Task: estimate the HSE result for monoclinic C$_{7}$H$_{16}$N$_{2}$O$_{4}$ (No. 4).
Answer: theoretical min. direct gap 6.33 eV and theoretical band gap with SOC 6.28 eV

Task: estimate the B3LYP result for orthorhombic PbBiO$_{2}$Cl (No. 63) (geometry: r2SCAN).
Answer: theoretical min. direct gap 3.58 eV
In the lab, PbBiO2Cl (Cmcm) shows an optical gap of 2.45 eV (at an unstated temperature, by diffuse reflectance, on a powder).

Task: estimate the r²SCAN result for CsCdPdF6 (Imma).
Answer: theoretical min. direct gap 0.66 eV

Q: What does HSE give for Ag2TaV2Se6 (C2/m)?
A: The theoretical min. direct gap is 0.90 eV and the theoretical band gap with SOC is 0.73 eV.

Q: What does HSE give for rhombohedral K$_{2}$Mn$_{3}$Br$_{2}$Cl$_{6}$ (No. 166)?
A: The theoretical min. direct gap is 4.77 eV.

Q: What does HSE give for trigonal YAl$_{3}$Cl$_{12}$ (No. 151)?
A: The theoretical min. direct gap is 5.56 eV and the theoretical band gap with SOC is 5.55 eV.

Q: What does HSE give for orthorhombic RbU$_{2}$O$_{6}$ (No. 74)?
A: The theoretical min. direct gap is 2.87 eV.

Q: What does r²SCAN give for Am2AlH7 (C2/c)?
A: The theoretical min. direct gap is 0.07 eV and the theoretical band gap with SOC is 0.00 eV.

Task: estimate the HSE result for rhombohedral TmBN$_{2}$ (No. 166) (remark: 4f levels left out).
Answer: theoretical min. direct gap 4.64 eV and theoretical band gap with SOC 3.98 eV

Q: What does r²SCAN+rVV10 give for monoclinic C$_{10}$H$_{15}$NO$_{2}$S (No. 4)?
A: The theoretical min. direct gap is 5.01 eV.

Task: estimate the HSE result for monoclinic AgGa$_{5}$Se$_{8}$ (No. 5).
Answer: theoretical min. direct gap 1.24 eV and theoretical band gap with SOC 1.20 eV

Task: estimate the HSE result for Mn5O8 (C2/m).
Answer: theoretical min. direct gap 2.98 eV

Q: What does HSE give for rhombohedral Mg$_{3}$SnBr$_{8}$ (No. 166)?
A: The theoretical min. direct gap is 3.90 eV, the theoretical band gap with SOC is 3.46 eV and the theoretical E$_{g}$^dir (with SOC) is 3.84 eV.

Task: estimate the HSE result for rhombohedral HgMo$_{3}$Te$_{6}$ (No. 160).
Answer: theoretical min. direct gap 1.35 eV and theoretical band gap with SOC 1.08 eV

Task: estimate the HSE result for MgAmSi2O6 (C2/c).
Answer: theoretical min. direct gap 1.99 eV

Q: What does HSE give for C14H9F5N2O2 (P21)?
A: The theoretical min. direct gap is 4.87 eV and the theoretical band gap with SOC is 4.87 eV.

Q: What does HSE give for monoclinic CsCO$_{2}$N$_{5}$ (No. 15)?
A: The theoretical min. direct gap is 4.30 eV and the theoretical band gap with SOC is 4.26 eV.

Task: estimate the HSE result for monoclinic Li$_{5}$Co$_{3}$O$_{8}$ (No. 12).
Answer: theoretical min. direct gap 2.30 eV

Q: What does r²SCANh give for rhombohedral LiBi$_{3}$O$_{6}$ (No. 146)?
A: The theoretical min. direct gap is 3.32 eV, the theoretical band gap with SOC is 3.07 eV, the D$_{calc}$ is 8.57 g cm⁻³ and the energy relative to competing phases is 54 meV per atom.

Task: estimate the DD-r²SCANH with spin-orbit coupling result for orthorhombic RbCu$_{2}$VS$_{4}$ (No. 40) (geometry: r2SCAN).
Answer: theoretical min. direct gap 2.65 eV
As measured, it has a band gap of 1.45 eV (optical measurement).

Task: estimate the HSE result for orthorhombic SrMg$_{2}$CrN$_{4}$ (No. 31).
Answer: theoretical min. direct gap 2.89 eV and theoretical band gap with SOC 2.72 eV

Task: estimate the revPBE result for cubic CaTiO$_{3}$.
Answer: theoretical min. direct gap 2.34 eV
Measurements on CaTiO3 (orthorhombic perovskite, Pnma) find a smallest direct gap of 3.5 eV (Gamma-Gamma, approximate).

Task: estimate the HSE result for trigonal Li$_{2}$CeP$_{2}$ (No. 164).
Answer: theoretical min. direct gap 1.80 eV and theoretical band gap with SOC 1.38 eV

Q: What does r²SCAN+rVV10 give for orthorhombic NbBr$_{2}$F$_{2}$ (No. 71)?
A: The theoretical min. direct gap is 2.12 eV.

Q: What does HSE give for triclinic C$_{8}$H$_{26}$O$_{4}$Pt$_{2}$ (No. 2)?
A: The theoretical min. direct gap is 4.77 eV, the theoretical band gap with SOC is 4.70 eV and the theoretical E$_{g}$^dir (with SOC) is 4.72 eV.

Task: estimate the HSE06+D3 result for triclinic CuWO$_{4}$.
Answer: theoretical min. direct gap 3.59 eV

Q: What does HSE give for rock-salt BaO?
A: The theoretical min. direct gap is 3.32 eV and the theoretical band gap with SOC is 3.28 eV.
In experiments on it, the smallest direct gap is 3.98 eV (NaCl type, single crystal, 2 K, direct gap at X point) and the band gap is 4.0 eV (rocksalt).

Q: What does r²SCAN give for orthorhombic RbMoO$_{2}$(AsO$_{4}$) (No. 70)?
A: The theoretical min. direct gap is 3.00 eV.

Task: estimate the r²SCAN result for rhombohedral AcGaF$_{6}$ (No. 166).
Answer: theoretical min. direct gap 7.17 eV and theoretical band gap with SOC 7.18 eV

Q: What does r²SCAN+U+rVV10 give for triclinic C$_{4}$H$_{20}$MnN$_{4}$O$_{18}$V$_{6}$ (No. 2)?
A: The theoretical min. direct gap is 2.02 eV.

Q: What does HSE give for maricite-type AgMgVO$_{4}$?
A: The theoretical min. direct gap is 3.92 eV and the theoretical band gap with SOC is 3.77 eV.

Task: estimate the HSE result for monoclinic Zn$_{4}$(P$_{2}$Se$_{6}$)$_{3}$ (No. 12).
Answer: theoretical min. direct gap 1.82 eV and theoretical band gap with SOC 1.73 eV